DFT (PBEsol) run on Ca3La(BO3)3 (Ama2) finished: net magnetic moment μ = 0.0 μB/atom
r2SCAN, for the best-conducting or the mean polarisation run on NbRu3C (Pm-3m) finished: E_pl of the lowest plasmon mode (best-conducting or average polarization) = 10.32 eV
hybrid DFT (HSE06) run on RbTl2Br3 (P-3m1) finished: calculated direct band gap = 3.71 eV
DFT (r2SCAN) run on LaGe5 (Immm) finished: net magnetic moment μ = 0.0 μB/atom
DFT (PBE) run on VMoSi4 (Cmmm) finished: cell volume per atom = 13 A^3/atom
DFT (PBE) run on HfIr3 (Pm-3m) finished: cell volume per atom = 16 A^3/atom [lab value: volume 15.13 Å³/atom (diffraction)]
r2SCAN+rVV10 run on CsBrCl2 (R-3m) finished: net magnetic moment μ = 0.0 μB/atom
DFT (r2SCAN) run on Y3Mg3Ga2Si (P-6) finished: heat of formation = -0.6 eV atom⁻¹
PET-OMAD-S (machine-learned potential) run on MgGeN2 (P3m1) finished: lowest q = 0 optical phonon frequency ν_opt (minus sign if imaginary) = 121.7 cm-1
DFT (PBEsol) run on delta-AuSn (P63/mmc), +1% biaxial strain in the (11-20) plane finished: electron-phonon coupling constant λ = 0.489, electron MFP at 300 K = 10.46 nm
DFT (LDA) run on GaAlN2 (P3m1), +0.8% biaxial strain in the (0001) plane finished: m_e* = 0.25 m_e
DFT (r2SCAN) run on Bi2O2Te (I4/mmm) finished: density ρ = 9.43 g/cc, formation energy with respect to competing phases = -7 meV atom⁻¹, cohesive energy = 3.46 eV atom⁻¹
r2SCAN+rVV10 run on monoclinic CsSnCl3 (P21/c) finished: net magnetic moment μ = 0.0 μB/atom
DFT (r2SCAN) run on Y2SnBr2 (P-3m1), nonmagnetic calculation finished: calculated band gap E_g = 0.1 eV
DFT (r2SCAN) run on Li2CuSn (F-43m) finished: phonon-limited resistivity at 300 K along the most conductive direction (r2SCAN) = 7.37 μΩ-cm, resistivity ratio of the least conductive to the most conductive direction at the r2SCAN level = 1, phonon-limited electrical resistivity at 77 K from the Ziman formula = 1.13 μΩ-cm, temperature coefficient of resistivity (TCR) due to electron-phonon scattering at 300 K, calculated with r2SCAN = 0.376 % per K, Drude relaxation time at 300 K (r2SCAN) = 14.2 fs, r2SCAN plasma frequency = 6.83 eV
mBJ run on GaBP2 (P-4m2) finished: calculated E_g (direct) = 1.469 eV
DFT (PBE) run on Zr3Os4Si2 (P-62m) finished: heat of formation = -0.6 eV atom⁻¹
PBEsol+D3 run on ZnGeN2 (R-3m), (0001) in-plane biaxial strain of -3.6% finished: energy relative to the unstrained structure = 47.59 meV atom⁻¹, mean in-plane stress (negative in compression) = -23.64 GPa
r2SCAN+rVV10 run on LaFeBr (P-3m1) finished: cell volume per atom = 27 A^3/atom
DFT (r2SCAN) run on LiTlHgTe2 (I-4m2) finished: ε_∞ = 11.08
DFT (PBEsol) run on KH (Fm-3m) finished: shear modulus (VRH average) = 11.13 GPa, polycrystalline Young's modulus (Hill) = 26.70 GPa, C11 = 32.10 GPa, C12 = 6.14 GPa, C44 = 10.04 GPa, frequency of the highest optical mode at Γ in the computed cell = 651.4 cm-1
DFT (r2SCAN) run on Nb2MoPd2 (I4/mmm) finished: density ρ = 10.12 g/cc, cohesive energy = 5.64 eV atom⁻¹, electronic DOS g(E_F) = 0.43 per eV per atom
r2SCAN+rVV10 run on NaNbBr2Cl6 (P-1) finished: density ρ = 2.86 g/cc, formation energy with respect to competing phases = 45 meV atom⁻¹, cohesive energy = 3.19 eV atom⁻¹
DFT (r2SCAN) run on Cu2Mn2GeTe4 (Fmm2) finished: maximal altermagnetic spin-splitting energy = 0.18 eV, average altermagnetic spin splitting = 0.039 eV, energy of the lowest non-altermagnetic order relative to the lowest altermagnetic order = 2.4 meV per magnetic atom
DFT (PBEsol) run on SrNiSi3 (I4mm) finished: phonon contribution to the resistivity at T = 300 K along the best-conducting axis = 14.91 μΩ-cm, ratio of the resistivity along the least conductive direction to that along the most conductive = 1.97, electrical resistivity of a square nanowire 8 nm wide at 300 K = 26.9 μΩ-cm, phonon-limited resistivity–density product at 300 K = 80.2 μΩ cm g/cm³
DFT (r2SCAN) run on Ag2FeGeSe4 (Pmn21) finished: density ρ = 5.53 g/cc, formation energy with respect to competing phases = 16 meV atom⁻¹, cohesive energy = 3.32 eV atom⁻¹
DFT (r2SCAN) run on high-temperature clinoenstatite (MgSiO3) (C2/c) finished: low-frequency dielectric constant = 6 [lab value: MgSiO3 (phase not stated): static permittivity 6 (ceramic, at 1 MHz)]
DFT (r2SCAN) run on BaSi6ON8 (Pnnm) finished: density ρ = 3.76 g/cc, formation energy with respect to competing phases = 18 meV atom⁻¹
DFT (r2SCAN) run on MgThF6 (Fm-3m) finished: net magnetic moment μ = 0.0 μB/atom
r2SCAN+U, Reuss's bound at 300 K run on Mn3Al8O18 (R-3) finished: B_Reuss at 300 K at the r2SCAN+U level = 240.4 GPa
DFT (r2SCAN) run on AgCuAl (F-43m) finished: density of states within about 0.2 eV of the Fermi energy = 0.368 states/eV per atom, Fermi velocity averaged over the Fermi surface = 11.90 10⁵ m/s, shear modulus (VRH average) = 9.05 GPa, polycrystalline Young's modulus (Hill) = 26.32 GPa, C11 = 112.4 GPa, C12 = 88.64 GPa
r2SCAN+rVV10 run on Y4Si2Te9 (C2/m) finished: heat of formation = -1.2 eV atom⁻¹